Computed values

Q: What does r²SCAN give for Sr2CaReO6 in P2_1/c?
A: The DOS at the Fermi level (SOC included) is 0.15 per eV per atom.

Q: What does r2SCAN+U give for ZnFeRhO4 in Imma (at 600 K)?
A: The 100 × F_cubic/F_harmonic at classical thermal displacements is 23, the percentage of the inverse lifetime of heat-carrying phonons due to four-phonon collisions is 9 and the percentage contribution of tunneling to thermal conductivity is 5.

Task: estimate the rVV10 result for GeCl3 in R-3.
Answer: calculated bandgap energy 2.9 eV

Task: estimate the HSE06 + spin-orbit coupling result for BaRh2Ge2 in I4/mmm.
Answer: intrinsic a-axis conductivity normalised by the relaxation time τ at room temperature 160 ×10¹⁸ per Ω m s, intrinsic a-axis conductivity normalised by the relaxation time τ at 600 K 170 ×10¹⁸ per Ω m s, intrinsic a-axis conductivity normalised by the relaxation time τ at 900 K 170 ×10¹⁸ per Ω m s, conductivity-to-relaxation-time ratio (undoped, c direction, 300 K) 360 ×10¹⁸ per Ω m s, conductivity-to-relaxation-time ratio (undoped, c direction, 600 K) 360 ×10¹⁸ per Ω m s and conductivity-to-relaxation-time ratio (undoped, c direction, 900 K) 370 ×10¹⁸ per Ω m s

Task: estimate the r²SCAN result for YbCuAl in P-62m.
Answer: Yb 5d PDOS at EF (states/eV/Yb atom) 0.73, Yb 4f PDOS at EF (states/eV/Yb atom) 1.26, Cu 3d PDOS at EF (states/eV/Cu atom) 0.10 and Al 3p PDOS at EF (states/eV/Al atom) 0.60

Q: What does r2SCAN+U give for BaSrVF6 in P-31c?
A: The K/μ is 3.23, the P-wave velocity VP is 4.34 km s⁻¹, the sound velocity vT (shear mode) is 2.03 km s⁻¹, the average acoustic velocity is 2.29 km s⁻¹, the θD is 258 K and the lower limit of lattice thermal conductivity is 0.67 W/m·K.

Task: estimate the r2SCAN+rVV10 result for a tetragonal Ni3P(100)/cubic InP(110) stack (remark: this method failed a lab check: work of separation).
Answer: work of separation (WoS) 1.90 J m-2

Task: estimate the r²SCAN result for La2Mg4RuPt in Amm2.
Answer: ε2 at 3 eV excluding the intraband (Drude) term 9.5 and ε2 at 5 eV excluding the intraband (Drude) term 5.0

Q: What does r2SCAN+U and HSE06 give for Ni2PdTiO6 in R3?
A: The 11 component of the elastic stiffness tensor in Voigt notation is 336 GPa, the 12 component of the elastic stiffness tensor in Voigt notation is 153 GPa, the 13 component of the elastic stiffness tensor in Voigt notation is 158 GPa, the 33 component of the elastic stiffness tensor in Voigt notation is 296 GPa, the 44 component of the elastic stiffness tensor in Voigt notation is 106 GPa and the 14 component of the elastic stiffness tensor in Voigt notation is -5.0 GPa.

Q: What does GGA-PBEsol give for Zr2InN in P63/mmc (+0.5% uniaxial strain along [0001])?
A: The volume is 17 Å^3/atom.

Task: estimate the DD-RSH-CAM result for AgAlSiO4 in I-4.
Answer: calculated bandgap energy 6.5 eV

Q: What does r2SCAN with HSE06 band edges give for V_{O} in CaZn3O4 in Cm (site 2a at 0.31 0 0.29, in the growth that favours it most) (remark: further charges may be stable)?
A: The defect formation energy E^f for a mid-gap Fermi level is -0.91 eV.

Q: What does HSE06 + spin-orbit coupling give for YGaI in P-3m1?
A: The carrier concentration n = p in the undoped material at room temperature is 1.9e+20 per cm³, the carrier concentration n = p in the undoped material at 600 K is 2.4e+20 per cm³ and the carrier concentration n = p in the undoped material at 900 K is 3.1e+20 per cm³.

Q: What does r2SCAN+D4 give for cubic strontium difluoride in Fm-3m?
A: The a is 5.780 angstrom.
Experimentally, it has a = 5.794 Å (fluorite type (C1)).

Task: estimate the evGW0@r2SCAN result for Bi2Se2Te in R3m (+3% biaxial strain in the (0001) plane).
Answer: calculated minimum direct band gap 0.520 eV
In experiments on unstrained Bi2Se2Te (alloy, R-3m), the band gap is 0.25 eV (ARPES at 10-80 K).

Task: estimate the r2SCAN+rVV10 result for BaAgInBi2 in I-4m2.
Answer: Ba 5p PDOS per atom integrated over occupied states 6.0, band center ε_5p − EF of occupied Ba states -14.61 eV, Ag 4d PDOS per atom integrated over occupied states 9.9, band center ε_4d − EF of occupied Ag states -4.90 eV, In 5s PDOS per atom integrated over occupied states 1.2 and band center ε_5s − EF of occupied In states -5.95 eV